r2SCAN with HSE06 band edges gives a native As interstitial in cubic AsB an E(0/1+) - E_VBM of 0.32 eV, an E_CBM - E(0/1+) of 1.51 eV, an E(1−/0) - E_VBM of 0.96 eV and an E_CBM - E(1−/0) of 0.88 eV. DFT (r2SCAN) predicts that FeOPdTe in P4/nmm has a 11 component of the elastic stiffness tensor in Voigt notation of 165 GPa, a 12 component of the elastic stiffness tensor in Voigt notation of 115 GPa, a 13 component of the elastic stiffness tensor in Voigt notation of 33.0 GPa, a 33 component of the elastic stiffness tensor in Voigt notation of 116 GPa, a 44 component of the elastic stiffness tensor in Voigt notation of 6.0 GPa and a 66 component of the elastic stiffness tensor in Voigt notation of 93.7 GPa. DFT (r2SCAN) predicts that AgGa₄La₂Pd₃ in P4̄m2 has a shear modulus G of 18.8 GPa, a Young's modulus (Y) of 53.0 GPa, a Poisson's ratio of 0.41, a crystal density of 8.18 g/cm³, an inverse volume compressibility of 102 GPa and a universal elastic anisotropy index of 4.4. DFT (r2SCAN) gives a dilute solid solution of cobalt in L10 MnPt (remark: it replaces Mn; with a chemical potential of -1.23 eV for the replaced atom) an impurity solution energy relative to its pure element of 0.06 eV. r2SCAN+U+rVV10 predicts that C₃H₁₁MnNO₈P₂ in P1̄ has a ΔE_f of -1.1 eV/atom. HSE06+D3 gives C₆H₁₈AlCl₃N₂ in Pnma (+1% uniaxial deformation along [100]) an atomic volume of 10 Å^3/atom. Measurements on unstrained C6H18AlCl3N2 (Pnma) find a volume of 10.38 Å³/atom (203 K, diffraction). r2SCAN with HSE06 band edges gives Cl on O's site in LiC2O2 in C2/m (site 4h at 0 0.26 0.5, in the growth that favours it most) (remark: further charges may be stable) a formation energy (charge +1, Fermi level at VBM) of 0.67 eV, a formation energy (charge 0, Fermi level at VBM) of 1.73 eV and a formation energy (charge -1, Fermi level at VBM) of 5.45 eV. PBEsol+DMFT gives the (110) surface plane of Fe₂V₃ in P4/mmm (thickness t = 4.1 Å) a long-time d-shell moment in the paramagnet (maximum over sites) of 0.523 Bohr magnetons, an instantaneous d-shell moment (maximum over sites) of 1.997 Bohr magnetons and a quasiparticle mass enhancement factor m*/m_b of 1.422. DFT (r2SCAN) gives B₃BeMo₃Ta in Amm2 an electric field gradient V_zz at Ta of -3.81 ×10²¹ V/m², a quadrupole asymmetry parameter for tantalum of 0.62, an absolute value of eQV_zz/h at the tantalum nucleus of 292 MHz, a highest NQR transition frequency for Ta of 60.1 MHz, an electric field gradient V_zz at Be of 0.08 ×10²¹ V/m² and a quadrupole asymmetry parameter for beryllium of 0.87. r2SCAN+rVV10 gives Ga₂I₃Na in I4/mmm an energy above the ground-state hull of 96 meV per atom, an E_coh of 2.59 eV/atom, a crystal density of 4.43 g/cm³ and a formation energy with SOC of -0.653 eV/atom. hybrid DFT (HSE06) predicts that Ga₃InN₄ in Cm has a computed E_gap of 2.2 eV. Measurements on Ga3InN4 (alloy, P63mc) find a band gap of 2.55 eV (film, 105 nm, 295 K, optical transmission). DFT (r2SCAN) predicts that GaIr₄Sn₃Y₂ in P4̄m2 has an absorption cross section per particle volume (C_abs/V) for a small sphere immersed in water, 400 to 700 nm of 18 μm²/μm³ and an absorption cross section per particle volume (C_abs/V) for a small sphere immersed in water, 700 to 1350 nm of 6.2 μm²/μm³. DFT (r2SCAN) predicts that Fe2Si in Pnma has a nearest-neighbour bond length d(Fe–Si) of 2.35 angstrom and a distance between nearest iron atoms of 2.44 angstrom. DFT (r2SCAN) gives BaScF5 in Immm a nearest-neighbour bond length d(Sc–F) of 1.97 angstrom and a nearest-neighbour bond length d(Ba–F) of 2.54 angstrom. r2SCAN+rVV10 gives C8H14ClNO in P21 an electron effective mass m_n* (density of states) of 5.2 m_e, an effective DOS N_c (T = 300 K) of 3e+20 cm⁻³, an energy offset of the second conduction band from the first of 0.01 eV, an effective mass of holes of 3.2 m_e, a density of states effective mass of holes of 3.9 m_e and an effective valence band density of states (300 K) of 2e+20 cm⁻³. DFT (r2SCAN) predicts that a neutral Zr-site vacancy in AlCuIrZr in F4̄3m (32 atoms/cell) has a density of states N(E) averaged over approximately E_F ± 0.4 eV of 0.582 states/eV per atom. r2SCAN+rVV10 with HSE06 band edges predicts that the CaCrO₄(101) (I4₁/amd)/AlAs(110) (F4̄3m) interface has a valence band step from AlAs to CaCrO₄ of -3.19 eV and a conduction band step from AlAs to CaCrO₄ of -1.61 eV. DFT (r2SCAN) predicts that CSi₃ in P4̄m2 has a bulk modulus of 132 GPa. DFT (r2SCAN) gives Al₅GaZn₂ in Cmcm a ħω_p (intraband, unscreened) of 7.53 eV, an unscreened plasma energy (minimum over polarisation directions) of 6.78 eV, a lowest plasmon energy of 14.61 eV, a plasmonic quality factor −ε_1/ε_2 at 633 nm of 0.77, a fraction of incident sunlight absorbed by an opaque specimen of 16 % and a T_lum (film thickness 10 nm) of 8 %. r2SCAN+SOC predicts that (Br5)(AsF6) in C2/c has a spin splitting ΔE_VB of 0.00 meV, a valence-band spin-splitting constant of 0.00 eV Å, a CB spin splitting of 0.00 meV and a CB spin-splitting coefficient α of 0.00 eV Å. DFT (r2SCAN) predicts that Ga₂Hf₆Ru in P6̄2m has a DOS at the Fermi level of 0.92 per eV per atom. DFT-PBEsol gives Si₃Sn₅ in Amm2 a softest optical mode frequency at q = 0 (negative if unstable) of 30.25 cm-1. r2SCAN+rVV10 gives CuAu₃(100) (Pm3̄m) grown on MnSe(100) (Fm3̄m) a closest atomic contact across the interface of 2.55 angstrom and a potential step due to the interface dipole of 0.926 eV. DFT (r2SCAN) predicts that B₂Rh₅Sc₂Ta in P4/mbm has a Sc 3d partial density of states at the Fermi level per eV per Sc atom of 0.24, a Ta 5d partial density of states at the Fermi level per eV per Ta atom of 0.30, a Rh 4d partial density of states at the Fermi level per eV per Rh atom of 0.32 and a B 2p partial density of states at the Fermi level per eV per B atom of 0.15.